{"compound": "NbW₃S₂Se₆", "space_group": "Imm2", "system": "neutral W vacancy (next to 6 Se), 24-atom supercell", "method": "r²SCAN", "electronic density of states near the Fermi level (within about 0.4 eV) [states/eV per atom]": 0.418}
{"compound": "C₃₄H₁₈O₂₀Sr₅", "space_group": "P1̄", "method": "r2SCAN+rVV10", "effective hole mass 3° away from the [11̄0] direction [mₑ]": 15, "mh* (21° from c) [mₑ]": 17, "effective hole mass 28° away from the [110] direction [mₑ]": 35}
{"compound": "Ti2V2N3", "space_group": "C2/m", "method": "r²SCAN", "bulk modulus under hydrostatic loading [GPa]": 230}
{"compound": "Sc2FeSi2", "space_group": "C2/m", "method": "r²SCAN", "average Bader volume of Sc [Å3]": 11.4, "average Bader volume of Fe [Å3]": 15.7, "average Bader volume of Si [Å3]": 21.8}
{"compound": "CdSb", "space_group": "Pbca", "measured": "volume 28.46 Å³/atom (diffraction)", "method": "vdW-DF2", "atomic volume [Å3/atom]": 34.3}
{"compound": "YIrSi₃", "space_group": "I4mm", "method": "GGA-PBEsol", "electronic density of states near the Fermi level (within about 0.4 eV) [states/eV per atom]": 0.297}
{"compound": "Ti₃Ta₃Mn₆Ge₂Si₄", "space_group": "P6̄2m", "method": "r²SCAN", "formation energy per atom [eV per atom]": -0.54}
{"compound": "NaCdInBi₂", "space_group": "P2/m", "system": "(112̄) surface plane", "method": "r2SCAN+rVV10", "E_surf [J m-2]": 0.39}
{"compound": "Mn₂GeO₄", "space_group": "Imma", "measured": "Mn2GeO4 (olivine, Pnma): bulk modulus 123 GPa (powder, 300 K, high-pressure synchrotron x-ray diffraction)", "method": "r2SCAN+U", "compression modulus [GPa]": 158}
{"compound": "BN (0001) [P6₃/mmc]/Ir (111) [Fm3̄m] interface", "method": "r2SCAN+rVV10", "remark": "this method missed its lab check", "out-of-plane static εr of the film": 3.25}
{"compound": "Al₄TaN₅", "space_group": "P3m1", "system": "(101̄0) surface plane", "method": "r²SCAN", "remark": "may be polar", "E_surf [J m-2]": 2.35}
{"compound": "GdBi₂AuO₆", "space_group": "P2/m", "system": "temperature: 600 K", "method": "r²SCAN", "phonon thermal conductivity along the a axis [W/m·K]": 2.5, "lattice thermal conductivity along the b axis [W/m·K]": 3.0, "κph ∥ c [W/m·K]": 3.0}
{"compound": "Ta₄Ru₅Rh", "space_group": "C2/m", "method": "r²SCAN", "ρλ along the worst axis [×10⁻¹⁶ Ω m²]": 38.8}
{"compound": "CrMnIr2", "space_group": "P4/mmm", "method": "r²SCAN", "compression modulus [GPa]": 227}
{"compound": "Hg₂PO₃F", "space_group": "Ibam", "method": "r²SCAN", "Fröhlich α (electrons)": 2.40, "electron polaron stabilization energy [meV]": 84, "electron polaron mass [mₑ]": 0.60, "Fröhlich coupling constant α for holes": 3.01, "binding energy E_pol of a hole polaron [meV]": 106, "effective mass of the hole polaron [mₑ]": 1.1}
{"compound": "TiVNb2O8", "space_group": "Immm", "method": "GGA-PBEsol", "magnetization M [μB per atom]": 0.20}
{"compound": "La₄As₃", "space_group": "I4/mmm", "system": "(112) surface plane", "method": "r2SCAN+rVV10", "electron work function [eV]": 3.02}
{"compound": "HgCdSeS", "space_group": "R3m", "method": "r2SCAN+rVV10", "single-crystal elastic constant C11 [GPa]": 81.7, "single-crystal elastic constant C12 [GPa]": 47.8, "single-crystal elastic constant C13 [GPa]": 43.4, "single-crystal elastic constant C33 [GPa]": 86.3, "single-crystal elastic constant C44 [GPa]": 12.0, "single-crystal elastic constant C14 [GPa]": -6.8}
{"compound": "hafnon (HfSiO₄)", "method": "an optimally tuned hybrid (PBE-based, with a spin-orbit correction)", "calculated optimally tuned hybrid-functional separation between the lowest direct gap and the fundamental gap [eV]": 0.40}
{"compound": "BaPt₂InGa", "space_group": "P4/nmm", "method": "r²SCAN", "interband ε2 at 0.5 eV": 58, "interband ε2 at 0.75 eV": 45, "interband ε2 at 1 eV": 29, "interband ε2 at 1.25 eV": 23, "interband ε2 at 1.5 eV": 21, "interband ε2 at 2 eV": 14}
{"compound": "Cd₅S₂Se₃", "space_group": "I4/mmm", "method": "HSE", "calculated band-gap energy [eV]": 0.52}
{"compound": "RuPb₂", "space_group": "I4/mcm", "system": "under 3 GPa", "method": "PET-MAD-S 1.6 (machine-learned potential)", "minimum optical phonon frequency ω_min at the Γ point (imaginary modes negative) [1/cm]": 58.17}
{"compound": "ZrGe", "space_group": "Fm3̄m", "method": "r²SCAN", "Zr 4d contribution to N(EF) in states per eV per Zr atom": 0.22, "Ge 4s contribution to N(EF) in states per eV per Ge atom": 0.001, "Ge 4p contribution to N(EF) in states per eV per Ge atom": 0.17}
{"compound": "CaAlB₁₄", "space_group": "Imma", "method": "r²SCAN", "ρλ along the worst axis [×10⁻¹⁶ Ω m²]": 58.6}
{"compound": "Zn3TeO6", "space_group": "P21/c", "method": "r²SCAN", "mh at 8° to the (001) plane normal [mₑ]": 3.9, "hole effective mass along [010] [mₑ]": 4.2, "valence-band hole effective mass at an angle of 8° to a [mₑ]": 4.3}
{"compound": "ThSe₃", "space_group": "P2₁/m", "system": "temperature: 600 K", "method": "r2SCAN+rVV10", "third- to second-order force ratio F3/F2 in percent at classical thermal displacements": 26, "4ph percentage of the scattering rate of heat-carrying modes": 27, "coherences' conductivity κC as a percentage of total lattice thermal conductivity": 7}
{"compound": "IrNi₄", "space_group": "I4/m", "system": "(100) surface plane, d_slab = 8.4 Å", "method": "HSE", "remark": "doubtful: it includes the strain energy of another functional's geometry", "E_surf [J m-2]": 1.88}
{"compound": "Sn5S6", "space_group": "C2/m", "method": "r2SCAN+rVV10", "remark": "without LO-TO splitting", "top zone-centre optical mode [1/cm]": 219}
{"compound": "KCu₂VCl₈", "space_group": "P1̄", "method": "r2SCAN+rVV10", "effective mass of electrons [mₑ]": 6.40}
{"compound": "NiPt", "space_group": "P6₃/mmc", "measured": "NiPt (P4/mmm): formation enthalpy -19 kJ/mol, or -0.096 eV/atom (298 K, calorimetry)", "method": "r²SCAN", "formation energy per atom [eV per atom]": -0.03}
{"compound": "Fe₂Sb₃Se", "space_group": "Pm", "method": "r²SCAN", "zz component of the Se electric-field-gradient tensor in its principal axis system [×10²¹ V/m²]": 9.61, "Se quadrupolar asymmetry parameter ηQ": 0.55}
{"compound": "C₂₆H₂₄N₂NiO₂S₄", "space_group": "P1̄", "method": "r2SCAN+rVV10", "electron effective mass along an axis tilted 17 degrees from [110] [mₑ]": 14}